With r2SCAN+U, we obtain for BaSrCoWO6 (R3m) a magnitude of m$_s$(Co) with SOC of 2.63 Bohr magnetons.
With HSE, we obtain for Na$_2$LuMoO$_4$(PO$_4$) (No. 73) a computed bandgap energy of 5.72 eV.
As measured, Ba2TeO (P4/nmm) has a band gap of 2.93 eV (single crystal, optical absorption edge). Calculations on Ba$_2$TeO (No. 123) with HSE yield a computed bandgap energy of 2.02 eV.
Calculations on germanium carbide (GeC) (No. 187) with r²SCAN yield an atomic volume of 11.1 A^3/atom.
Calculations on the Ca$_5$Ge$_3$/SiGe(110) metal-semiconductor junction with r²SCAN yield an interface energy of 0.34 J/m^2.
Calculations on hexagonal Ru(0001)/tetragonal InPS$_4$(100) with r2SCAN+rVV10 (remark: this method failed a lab check: work of separation) yield an interfacial work of separation of 2.13 J/m^2.
With PET-OMat-S (machine-learned potential), we obtain for the Mn-Co-Ga compound MnCo$_5$Ga$_2$ (No. 139) an incompressibility of 161 GPa.
With LDA, we obtain for a neutral carbon monovacancy in Al$_2$C (aluminum carbide) (No. 194) (54-atom host supercell) a density of electronic states g(E) within roughly 0.4 eV on either side of the Fermi level of 0.160 states/eV per atom.